The first ionization energy of the aluminum (Al) atom is 5.99 eV. The first ionization energy of erbium (Er) is 6.11 eV.